DFT results

crystal; symmetry; functional; remark; result; measured
Ba3Sn2Bi3; C2/m, No. 12; r²SCAN+rVV10; -; "ΔE_hull 53 meV atom⁻¹; atomisation energy per atom 3.47 eV/atom; D(EF) 0.49 per eV per atom; unrenormalised electronic heat capacity coefficient 9.36 mJ/(mol K²); ρ 7.07 g cm⁻³; formation energy with SOC -0.822 eV/atom"; -
Ca2PdZn2; C2/c, No. 15; r2SCAN meta-GGA; -; "ΔE_hull 44 meV atom⁻¹; atomisation energy per atom 2.70 eV/atom; D(EF) 0.49 per eV per atom; unrenormalised electronic heat capacity coefficient 5.80 mJ/(mol K²); ρ 4.78 g cm⁻³"; -
Ag2PdGeSe4; I-4, No. 82; r²SCAN+rVV10; -; "ΔE_hull 143 meV atom⁻¹; atomisation energy per atom 3.34 eV/atom; D(EF) 0.74 per eV per atom; unrenormalised electronic heat capacity coefficient 13.92 mJ/(mol K²); ρ 6.05 g cm⁻³"; -
Zr2Pt3Au3; R32, No. 155; r2SCAN meta-GGA; -; "ΔE_hull 60 meV atom⁻¹; atomisation energy per atom 5.62 eV/atom; D(EF) 0.41 per eV per atom; unrenormalised electronic heat capacity coefficient 7.84 mJ/(mol K²); ρ 15.96 g cm⁻³; formation energy with SOC -0.775 eV/atom"; -
Sr2Au4GaSn3; P-4m2, No. 115; r2SCAN meta-GGA; -; "ΔE_hull 9 meV atom⁻¹; atomisation energy per atom 3.58 eV/atom; D(EF) 0.39 per eV per atom; unrenormalised electronic heat capacity coefficient 9.2 mJ/(mol K²); ρ 9.54 g cm⁻³; formation energy with SOC -0.603 eV/atom"; -
AgMnOSe; P4/nmm, No. 129; r2SCAN meta-GGA; -; "ΔE_hull 150 meV atom⁻¹; atomisation energy per atom 3.80 eV/atom; D(EF) 0.27 per eV per atom; unrenormalised electronic heat capacity coefficient 2.52 mJ/(mol K²); ρ 5.65 g cm⁻³"; -
Ba2Ca3Si4; C2/m; r2SCAN meta-GGA; -; "ΔE_hull 105 meV atom⁻¹; atomisation energy per atom 3.68 eV/atom; D(EF) 0.31 per eV per atom; unrenormalised electronic heat capacity coefficient 6.66 mJ/(mol K²); ρ 3.16 g cm⁻³"; -
Ba2SrZn3; P4/mmm, No. 123; r2SCAN meta-GGA; -; "ΔE_hull 42 meV atom⁻¹; atomisation energy per atom 1.87 eV/atom; D(EF) 0.68 per eV per atom; unrenormalised electronic heat capacity coefficient 9.60 mJ/(mol K²); ρ 4.80 g cm⁻³"; -
Ba8Sr2In; P-1, No. 2; r2SCAN meta-GGA; -; "ΔE_hull 41 meV atom⁻¹; atomisation energy per atom 2.13 eV/atom; D(EF) 0.71 per eV per atom; unrenormalised electronic heat capacity coefficient 18.5 mJ/(mol K²); ρ 3.59 g cm⁻³"; -
Yb2AsI; R-3m; r²SCAN+rVV10; -; "ΔE_hull 0.0 meV atom⁻¹; atomisation energy per atom 3.84 eV/atom; D(EF) 0.59 per eV per atom; unrenormalised electronic heat capacity coefficient 5.60 mJ/(mol K²); ρ 8.07 g cm⁻³; formation energy with SOC -1.559 eV/atom"; -
K2CdTl3; Cm, No. 8; r2SCAN meta-GGA; -; "ΔE_hull 7 meV atom⁻¹; atomisation energy per atom 1.68 eV/atom; D(EF) 0.36 per eV per atom; unrenormalised electronic heat capacity coefficient 5.04 mJ/(mol K²); ρ 6.63 g cm⁻³; formation energy with SOC -0.209 eV/atom"; -
NbIrAuZn; P4mm, No. 99; r2SCAN meta-GGA; -; "ΔE_hull 36 meV atom⁻¹; atomisation energy per atom 4.99 eV/atom; D(EF) 0.43 per eV per atom; unrenormalised electronic heat capacity coefficient 4.04 mJ/(mol K²); ρ 14.55 g cm⁻³; formation energy with SOC -0.379 eV/atom"; -
SmPt2Si2; P4/nmm; r2SCAN meta-GGA; 4f levels left out; "ΔE_hull 0.0 meV atom⁻¹; D(EF) 0.45 per eV per atom; unrenormalised electronic heat capacity coefficient 5.25 mJ/(mol K²); ρ 11.33 g cm⁻³; formation energy with SOC -1.165 eV/atom"; Sommerfeld coefficient = 350 mJ/(mol K²) (roughly, in the antiferromagnetic phase, below 1 K, from the specific heat, on a single crystal)
YPt8; I4/mmm, No. 139; r2SCAN meta-GGA; -; "ΔE_hull 50 meV atom⁻¹; atomisation energy per atom 5.95 eV/atom; D(EF) 1.07 per eV per atom; unrenormalised electronic heat capacity coefficient 22.68 mJ/(mol K²); ρ 18.86 g cm⁻³; formation energy with SOC -0.419 eV/atom"; -
YScAg2Ge2; P3m1, No. 156; r2SCAN meta-GGA; -; "ΔE_hull 58 meV atom⁻¹; atomisation energy per atom 4.21 eV/atom; D(EF) 0.12 per eV per atom; unrenormalised electronic heat capacity coefficient 1.68 mJ/(mol K²); ρ 6.88 g cm⁻³"; -
Mn3Pd12Si; P4/mmm, No. 123; r2SCAN meta-GGA; -; "ΔE_hull 61 meV atom⁻¹; atomisation energy per atom 4.34 eV/atom; D(EF) 0.77 per eV per atom; unrenormalised electronic heat capacity coefficient 29.3 mJ/(mol K²); ρ 10.4 g cm⁻³"; -